DFT results

According to PET-MAD-S 1.6 (machine-learned potential), Ta2NbCN2 [Cm] has a lowest zone-center optical phonon frequency (negative if imaginary) of 144.2 cm-1.

At the DFT-HSE06 level, Se$_{Mg}$ in ilmenite-type magnesium metasilicate (substitution level 1/14) shows a substitutional energy of 9.2 eV.

At the DFT-HSE06 level, a neutral Fe vacancy in K2TiFeO6 [P4mm] (40-atom cell) shows a DOS near E$_{F}$ (about ±0.4 eV) of 0.077 states/eV per atom, a near-E$_{F}$ spin polarization of 76.79 %, a total spin magnetic moment of the cell of 4 Bohr magnetons and a largest local magnetic moment (spin contribution) of 2.808 Bohr magnetons.

According to r2SCAN with spin–orbit coupling, Sr4N2BrCl [R-3m] has a valence-band spin splitting of 0.00 meV, a valence-band spin-splitting coefficient α of 0.00 eV Å, a spin splitting Δ$_{CB}$ of 0.00 meV and a spin-splitting coefficient α$_{CB}$ of 0.00 eV Å.

At the r2SCAN's bands fitted to HSE06's (with spin-orbit coupling) level, tetragonal TaCuAg$_{2}$Te$_{4}$ [No. 111] (temperature: 600, bands: hse06, carriers: electrons, doping: 19) shows a HSE06+SOC band gap of the bands used of 1.70 eV.

At the DFT-r2SCAN level, monoclinic magnesium iodate [No. 4] shows a K/G of 1.44, a longitudinal speed of sound of 3.75 km s⁻¹, a S-wave velocity V$_{S}$ of 2.25 km s⁻¹, a mean sound speed of 2.49 km s⁻¹, a Debye characteristic temperature of 301 K and a minimal lattice thermal conductivity (k$_{min}$) of 0.76 W/(m K).

According to r2SCAN+rVV10 with HSE06 band edges, Va$_{Se}$ in monoclinic ScSbSe$_{3}$ [No. 11] (at (0.4, 0.25, 0.16), Wyckoff 2e, for the growth condition that minimizes the defect's E$_{f}$) (remark: further charges may be stable) has a ΔE$_{f}$(q = 0) with the Fermi energy at the VBM of 1.75 eV.

According to DFT-r2SCAN, BaCa4Au5 [P4/mmm] has a shear modulus of elasticity of 20.1 GPa, an elastic modulus (E) of 53.2 GPa, a negative ratio of transverse to axial strain of 0.33, a crystal density of 8.55 g/cm3, a bulk modulus of elasticity of 51.0 GPa and a universal elastic anisotropy index of 0.05.

According to DFT-r2SCAN, monoclinic TiHf$_{2}$Sc$_{3}$N$_{6}$ [No. 12] has a D(E$_{F}$) of 0.27 per eV per atom.

At the PBEsol+DMFT at 600 K with a fixed double counting, paramagnetic level, Co2N [Pnnm] (double counting: fixed, bands: pbesol, kelvin: 600) shows a DMFT gap in the paramagnetic phase of 0.0 eV, a m*/m$_{DFT}$ from DMFT of 1.69, a DMFT electronic specific heat coefficient per formula unit of 15.1 mJ/(mol K²), a largest long-lived local moment along one axis in paramagnetic DMFT of 0.33 Bohr magnetons and a maximum DMFT instantaneous local moment √⟨m_z²⟩ of 1.56 Bohr magnetons.

At the r2SCAN+rVV10 level, hexagonal NH$_{4}$In(C$_{2}$O$_{4}$)$_{2}$·2H$_{2}$O [No. 180] shows a root-mean-square displacement of N along one axis at 298 K of 0.207 Å, a root-mean-square displacement of H along one axis at 298 K of 0.251 Å, a root-mean-square displacement of In along one axis at 298 K of 0.117 Å, a root-mean-square displacement of C along one axis at 298 K of 0.128 Å and a root-mean-square displacement of O along one axis at 298 K of 0.162 Å.

At the r2SCAN+rVV10 level, the Nd$_{2}$O$_{2}$Se(0001)/Cu$_{2}$HgSiSe$_{4}$(010) interface shows a work of separation per unit area of 0.666 J m-2, a shortest interfacial contact distance of 2.01 Å and an interface dipole (ID) of -0.738 eV.

When C4H8CuF2N2O2 (P21/c) is measured, the ordered moment is 0.6 μB (for Cu, at 0.3 K, by neutron diffraction, on a deuterated crystal). At the DFT-HSE06 level, C4H8CuF2N2O2 [P21/c] shows a maximum absolute site-projected moment within Cu spheres of 0.81 Bohr magnetons.

According to r2SCAN+U, CrRuO4 [Cmmm] has a crystal density of 5.93 g/cm3.

At the r2SCAN+rVV10 level, the ZnTe(110)/Ca$_{2}$Si(011) interface shows a work of separation per unit area of 1.26 J m-2, a shortest interfacial contact distance of 2.28 Å and an interface dipole (ID) of 2.20 eV.

At the r2SCAN+rVV10 level, Pnma Tl2BeF4(100) on P63/mmc WSe2(0001) shows a work of separation per unit area of 0.182 J m-2, a shortest interfacial contact distance of 3.33 Å and an interface dipole (ID) of -0.0230 eV.

According to DFT-r2SCAN, monoclinic VYNaO$_{4}$F [No. 12] has a hole eff. mass (8° from ab-plane normal) of 5.5 m_e, a m$_{h}$* (∥ b) of 11 m_e and a m$_{h}$ at 8° to [100] of 16 m_e.

According to DFT-r2SCAN, the (101) surface of Y5Al2Sb [I4/mcm] (ending in half a plane of Y over Y and Al) has an out-of-plane displacement of outer yttrium atoms (positive away from the slab centre) of -0.22 Å.

According to DFT-r2SCAN, monoclinic Cu$_{3}$YCs$_{2}$F$_{12}$ [No. 12] has a volume of 16 Å³ per atom.

At the DFT-r2SCAN level, tetragonal NiCoCaAs$_{2}$ [No. 119] shows an EFG V$_{zz}$ (As) of 13.9 ×10²¹ V/m², an EFG asymmetry parameter η at the As site of 0.06, a modulus of the arsenic nuclear quadrupole coupling e²Qq/h of 105 MHz and a highest nuclear quadrupole resonance frequency of arsenic of 52.4 MHz.

According to DFT-r2SCAN, monoclinic In$_{2}$RaO$_{4}$ [No. 11] has a NN In–O separation of 2.15 Å and a NN Ra–O separation of 2.78 Å.

At the r2SCAN+U level, monoclinic RbNa$_{2}$Fe$_{3}$P$_{4}$O$_{14}$Cl [No. 15] shows a modulus of the sodium nuclear quadrupole coupling e²Qq/h of 2.09 MHz, a highest nuclear quadrupole resonance frequency of sodium of 1.07 MHz, an EFG V$_{zz}$ (Cl) of -7.15 ×10²¹ V/m², an EFG asymmetry parameter η at the Cl site of 0.21, a modulus of the chlorine nuclear quadrupole coupling e²Qq/h of 14.1 MHz and a highest nuclear quadrupole resonance frequency of chlorine of 7.11 MHz.

At the r2SCAN+rVV10 shifted to the HSE06 gap level, C10H8MnN6O4S2 [P-1] shows a calculated absorption edge offset above E$_{g}$ of 0.07 eV, an optical absorption edge at 10 μm⁻¹ (direct transitions only) of 2.13 eV and an ideal solar cell efficiency η (thickness L = 0.5 μm, direct absorption) of 20.0 %.

According to DFT-r2SCAN, rhombohedral Co$_{3}$La [No. 166] has a D(E$_{F}$) of 0.81 per eV per atom.

According to DFT-PBEsol, tetragonal SnCdAuCuTe$_{4}$ [No. 82] has a compression modulus of 51 GPa.

At the DFT (LDA) level, monoclinic ReSnTe$_{4}$ [No. 12] (remark: doubtful: it includes the strain energy of another functional's geometry) shows a heat of formation of 0.0 eV per atom.

According to DFT-HSE06, tetragonal Mo$_{2}$W$_{2}$Si$_{7}$Ge [No. 107] (under an applied pressure of 1.5 GPa) has a volume of 13 Å³ per atom.

According to PBEsol+DMFT, tetragonal TiErSi (001) [No. 129] (d$_{slab}$ = 7.5 Å) has a maximum dynamically screened moment of a d shell in the paramagnetic state of 0.367 Bohr magnetons, a largest instantaneous d-electron local moment of 1.656 Bohr magnetons and an effective mass enhancement of 1.356.

At the DFT-HSE06 level, C16H14O4S [P-1] shows a calculated direct gap E$_{g}$^dir of 3.96 eV and a calculated E$_{g}$^SOC of 3.93 eV.

At the HSE06 with spin–orbit coupling level, electron transport in monoclinic rubidium germanium chloride [No. 11] shows a Seebeck coefficient at 900 K and a carrier concentration of 1e+18 cm⁻³ of -798 μV K⁻¹, a Seebeck coefficient at 900 K and a carrier concentration of 1e+19 cm⁻³ of -600 μV K⁻¹, a Seebeck coefficient at 900 K and a carrier concentration of 1e+20 cm⁻³ of -403 μV K⁻¹ and a Seebeck coefficient at 900 K and a carrier concentration of 1e+21 cm⁻³ of -217 μV K⁻¹.

At the MS1 level, tetragonal AgPdLu$_{2}$ [No. 123] shows a volume of 21 Å³ per atom.

At the DFT-r2SCAN level, cubic CdHgRb$_{2}$F$_{6}$ [No. 225] shows an electron band mass of 0.45 m_e.